Simulation summary

HSE06 gives monoclinic CuGeSiP3 (Cc) a computed min. direct gap of 1.26 eV.
HSE06 predicts that hexagonal LiZnP (P6_3mc) has a computed min. direct gap of 2.04 eV.
HSE06 gives cubic CsLiMoO4 a computed min. direct gap of 6.12 eV. In experiments on it, the optical gap is 4.2 eV (single crystal, optical absorption edge).
r2SCAN predicts that ScAlF6 (Fm-3m) has a computed min. direct gap of 7.34 eV.
HSE06 gives cubic perovskite RbHgF3 (Pm-3m) a computed min. direct gap of 5.16 eV.
HSE06 predicts that orthorhombic SiNBr (Iba2) has a computed min. direct gap of 5.63 eV.
r²SCAN+rVV10 predicts that Al2Si2O5(OH)4 (P1) has a computed min. direct gap of 5.85 eV.
HSE06 gives cubic CeO2 a computed min. direct gap of 3.67 eV. As measured, it has a smallest direct gap of 3.37 eV (fluorite, powder, diffuse reflectance).
HSE06 gives orthorhombic Sr3SnS4 (Fmm2) a computed min. direct gap of 2.20 eV.
HSE06 predicts that γ′-GaSe has a computed min. direct gap of 1.70 eV. Experiment gives GaSe (ε, P-6m2) a smallest direct gap of 2.03 eV (single crystal, optical absorption).
r²SCAN+rVV10 predicts that KAuI2 (I-42m) has a computed min. direct gap of 2.88 eV.
HSE06 gives rhombohedral TlLaO2 (R-3m) a computed min. direct gap of 2.84 eV.